Calculated properties

With r²SCAN, we obtain for orthorhombic CMg$_{56}$N$_{48}$Si$_7$ (F222) a volume per atom of 11.2 Å³ per atom. With revTPSS, we obtain for cubic titanium ruthenium iron germanide TiRuFeGe (F$\bar{4}$3m) (-1.5% uniaxial strain along [001]) a volume per atom of 12.6 Å³ per atom. Calculations on CsAu (P-6m2) with PET-OMat-S+D3(BJ) (machine-learned potential) yield a volume per atom of 46.2 Å³ per atom. As measured, CsAu (Pm-3m) has a volume of 38.60 Å³/atom (293 K, diffraction). Calculations on orthorhombic intermetallic Ba$_4$PdAg$_3$ (Pmm2) with r²SCAN yield a volume per atom of 34.8 Å³ per atom. With r²SCAN, we obtain for hexagonal samarium nickel arsenide Sm$_2$NiAs$_2$ (P6$_3$/mmc) a volume per atom of 21.8 Å³ per atom. Calculations on vacancy-ordered double perovskite Cs2PbCl6 (Fm-3m) with AM05 yield a volume per atom of 34.7 Å³ per atom. In experiments on it, the volume is 31.38 Å³/atom (diffraction). With PET-OMAD-S (machine-learned potential), we obtain for CsPSSe2 (Immm) (+1.6% uniaxial strain along [100]) a volume per atom of 32.1 Å³ per atom. With r2SCAN+rVV10, we obtain for monoclinic AsNSr$_3$ (P2$_1$/m) a volume per atom of 31.1 Å³ per atom. Calculations on SnGe4SSe4 (R3m) (-3% uniaxial strain along [0001]) with SevenNet-l3i5 (machine-learned potential) yield a volume per atom of 24.2 Å³ per atom. With HSE06, we obtain for tetragonal Pt2 Rh1 Sc1 (P4/mmm, #123) (-1% uniaxial strain along [100]) a volume per atom of 15.2 Å³ per atom. With r²SCAN, we obtain for rhombohedral tungsten molybdenum nitride W$_2$MoN$_6$ (R32) a volume per atom of 9.5 Å³ per atom. With r2SCAN+U, we obtain for BaCuO2(O2) (P-1) a volume per atom of 15.0 Å³ per atom. Calculations on monoclinic intermetallic Ca$_3$PdGa$_3$ (C2/m) with r²SCAN yield a volume per atom of 23.7 Å³ per atom. With PET-OMat-S (machine-learned potential), we obtain for Ca6Ni3PdRh2 (Immm) a volume per atom of 20.4 Å³ per atom. Calculations on monoclinic intermetallic NiSn$_6$Bi (C2/m) with r²SCAN yield a volume per atom of 28.9 Å³ per atom. Calculations on tetragonal intermetallic TiPt$_9$Zn$_2$ (P4/mmm) with r²SCAN yield a volume per atom of 14.8 Å³ per atom. Calculations on CaBi2O4 (C2/c) with r²SCAN yield a volume per atom of 17.7 Å³ per atom. Calculations on monoclinic gallium carbide Ga$_8$C (C2/c) with r²SCAN yield a volume per atom of 19.0 Å³ per atom. With r²SCAN, we obtain for orthorhombic CNNbZr (Pmm2) a volume per atom of 11.6 Å³ per atom. Calculations on rhombohedral AlAsCdSe (R3m) with PBEsol+D3(BJ) yield a volume per atom of 24.4 Å³ per atom. With r2SCAN+D3(BJ), we obtain for hexagonal AsBGaN (P$\bar{6}$m2) (at 1.5 GPa) a volume per atom of 15.3 Å³ per atom. With PBEsol, we obtain for hexagonal strontium aluminum phosphide SrAl$_2$P$_2$ (P6$_3$/mmc) a volume per atom of 22.4 Å³ per atom. With PBEsol, we obtain for tetragonal silver aluminum sulfide AgAl$_2$S$_4$ (P$\bar{4}$2m) (+1.5% biaxial strain in the (001) plane) a volume per atom of 21.6 Å³ per atom. Calculations on orthorhombic sodium bismuth telluride Na$_8$Bi$_2$Te (Immm) with r2SCAN+rVV10 yield a volume per atom of 28.5 Å³ per atom. Calculations on Ta2Al3 (Fdd2) with r²SCAN yield a volume per atom of 16.0 Å³ per atom. With r²SCAN, we obtain for Hf2Ta4C3P3 (C2/c) a volume per atom of 13.9 Å³ per atom. With r²SCAN, we obtain for rhombohedral intermetallic SrY$_2$Ir$_9$ (R$\bar{3}$m) a volume per atom of 17.8 Å³ per atom. With r2SCAN+D3(BJ)-ATM, we obtain for tetragonal potassium cadmium titanium oxide K$_2$CdTiO$_4$ (I$\bar{4}$) a volume per atom of 17.0 Å³ per atom. With r2SCAN+rVV10, we obtain for Y2BiSb (R-3m) a volume per atom of 30.3 Å³ per atom. Calculations on marcasite FeS$_2$ with r²SCAN yield a volume per atom of 13.5 Å³ per atom. In experiments on FeS2 (Pnnm), the volume is 13.61 Å³/atom (diffraction). With r2SCAN+rVV10, we obtain for C15H18N2 (P-1) a volume per atom of 8.6 Å³ per atom. Calculations on tetragonal strontium cadmium tin silicide SrCd$_2$SnSi (I4mm) with r²SCAN yield a volume per atom of 25.5 Å³ per atom.